DFT results

NaInSi$_{2}$O$_{6}$ pyroxene was studied in r²SCAN+rVV10, where its density equals 4.18 g/cm³, its energy above competing phases equals -35 meV/atom and its cohesive energy equals 5.74 eV/atom. Experiment gives it a density of 4.13 g/cm³ (pyroxene, calculated from X-ray cell).
Within r²SCAN+U, Fe$_{3}$VO$_{6}$ (Pna2$_{1}$, No. 33) is found to have a density of 4.89 g/cm³ and an energy above competing phases of 28 meV/atom.
Within r²SCAN+U, vanadium(II) oxide (C2/m, No. 12) is found to have a size of the spin polarisation at Fermi level of 4 %.
α-NaFeO2 (R-3m) was studied in r2SCAN meta-GGA, where its energy of formation equals -1.74 eV per atom. In the lab, it shows a formation enthalpy of -698 kJ/mol, or -1.81 eV/atom (trigonal, 298 K).
NaYSiO4 (Pnma) was studied in r2SCAN meta-GGA, where its net moment equals 0.00 μB per atom.
Within r2SCAN meta-GGA, VCu4Al (F-43m) is found to have a net moment of 0.00 μB per atom.
Within r2SCAN meta-GGA, AgTaO3 (R-3) is found to have a density of 8.23 g/cm³, an energy above competing phases of 23 meV/atom and a cohesive energy of 6.08 eV/atom. As measured, AgTaO3 (perovskite type) has a density of 9.244 g/cm³ (X-ray cell volume).
Within r²SCAN+rVV10, Cu9S5 (R-3m) is found to have a net moment of 0.00 μB per atom.
Hf$_{2}$Te$_{3}$I (P3m1, No. 156) was studied in r²SCAN, for the best-conducting or the mean polarisation, where its photon energy at which transitions between bands give an ε2 of 1 for the best-conducting or the mean polarisation equals 0.42 eV and its energy of the lowest plasmon for the best-conducting or the mean polarisation equals 18.18 eV.
Nb$_{4}$Ru$_{2}$CN (P$\bar{3}$m1, No. 164) was studied in GGA-PBEsol, where its volume equals 13.5 Å³ per atom.
Within HSE06@PBE, chalcopyrite lithium indium ditelluride is found to have a computed band gap of 2.21 eV. Experimentally, LiInTe2 (I-42d) has a band gap of 1.5 eV (tetragonal, direct).
kiddcreekite (Cu$_{6}$SnWS$_{8}$) was studied in the Wannier-Mott model (on r²SCAN's masses and permittivity), where its radius of the exciton by the Wannier-Mott model equals 26.5 Å and its binding energy of the exciton by the Wannier-Mott model equals 0.037 eV.
LiSn3 (F-43m) was studied in r2SCAN meta-GGA, where its net moment equals 0.00 μB per atom.
Within GGA-PBEsol, B$_{2}$NAs (P$\bar{4}$m2, No. 115) (+1% biaxial strain in the (100) plane) is found to have a transverse speed of sound in a polycrystal of 5.931 km/s and an elastic Debye temperature of 912.9 K.
CuHg2AsSe4 (Cm) was studied in r²SCAN+rVV10, where its exfoliation energy equals 24.6 meV/Å².
Al6As2PSb3 (P31m) was studied in GGA-PBE, where its energy of formation equals -0.30 eV per atom.
Within r²SCAN+rVV10, SrCu$_{2}$Si$_{2}$ (I4/mmm, No. 139) is found to have a density of 5.27 g/cm³, a cohesive energy of 4.36 eV/atom and a states at Fermi level of 0.30 per eV per atom.
Within r2SCAN meta-GGA, SrCu$_{2}$Pb$_{2}$ (P4/nmm, No. 129) is found to have an energy of formation of -0.21 eV per atom.
Within r2SCAN meta-GGA, KCu$_{2}$F$_{6}$ (I4$_{1}$/amd, No. 141) is found to have a spin polarisation of a current along its best direction of 98 %, a largest altermagnetic splitting of 0.53 eV, a mean altermagnetic splitting of 0.179 eV and a lead of the best altermagnetic order over the best other of 13.0 meV per magnetic atom.
Within r²SCAN+U, NaNiOsO4 (P2/c) is found to have an energy of formation of -1.37 eV per atom.
Zr$_{2}$Ga (I4/mcm, No. 140) was studied in r2SCAN meta-GGA, where its density of states within about 0.2 eV of the Fermi level equals 0.892 states/eV per atom, its Drude plasma energy (mean over directions) equals 4.101 eV, its Drude plasma energy (in the basal plane) equals 3.571 eV, its Drude plasma energy (along c) equals 4.996 eV, its resistivity times mean free path, ρλ (mean over directions) equals 12.38 10⁻¹⁶ Ω m² and its resistivity times mean free path, ρλ (in the basal plane) equals 15.12 10⁻¹⁶ Ω m².
Within r²SCAN+rVV10, calcium hexafluoroplatinate(IV) (R$\bar{3}$, No. 148) is found to have a volume of 13.9 Å³ per atom. Measurements on it find a volume of 14.64 Å³/atom (diffraction).
An isolated sheet of VSnS$_{4}$ (C2/m, No. 12) (1 layer) was studied in PBE+D3(BJ), where its cleavage energy equals 0.43 J/m².
LaPdP (P6$_{3}$/mmc, No. 194) was studied in r2SCAN meta-GGA, where its energy of formation equals -1.44 eV per atom.
MgCuBe (Cmcm) was studied in r2SCAN meta-GGA, where its shear modulus equals 74 GPa and its Young's modulus equals 177 GPa.
BaSrIr$_{2}$Sn$_{2}$ (P4/nmm, No. 129) was studied in r2SCAN meta-GGA, where its density equals 8.57 g/cm³, its cohesive energy equals 4.62 eV/atom and its states at Fermi level equals 0.57 per eV per atom.
Within r2SCAN meta-GGA, MnFe$_{4}$S$_{7}$ (C2, No. 5) is found to have a computed least direct gap of 0.91 eV.
Within r2SCAN meta-GGA, CdB2O4 (C2/c) is found to have a density of 4.44 g/cm³, an energy above competing phases of 36 meV/atom and a cohesive energy of 5.77 eV/atom.
Within GGA-PBE, ordered Na$_{0.25}$Li$_{0.75}$Br (Pm$\bar{3}$m, No. 221) is found to have a shear modulus (Hill average) of 14.54 GPa, a Young's modulus (Hill average) of 36.24 GPa, a highest zone-centre vibration of the computed cell of 200.2 cm⁻¹, an energy of mixing from NaBr and LiBr in the Fm-3m structure of 25.29 meV/atom, a Poisson's ratio (Hill average) of 0.246 and a longitudinal speed of sound in a polycrystal of 3.611 km/s.
MoW$_{2}$S$_{9}$ (Cmmm, No. 65) was studied in PET-OMAD-S (machine-learned potential), where its lowest optical phonon at the zone centre (negative if imaginary) equals -128.9 cm⁻¹.
Within r²SCAN with independent particles and HSE06's gap, AgMoO$_{2}$(AsO$_{4}$) (Pnma, No. 62) is found to have an electronic permittivity by independent particles of 4.21, a Abbe number of 20.2, a spread of the onset of absorption between polarisations of 0.02 eV and an absorption coefficient at 589 nm of 0.00 per μm.
Within r2SCAN meta-GGA, CuRhO(AsO$_{4}$) (C2/c, No. 15) is found to have a largest atomic moment of 0.63 μB, a magnetisation of 0.00 T and a lead of parallel spins over the best other order of -8.1 meV per magnetic atom.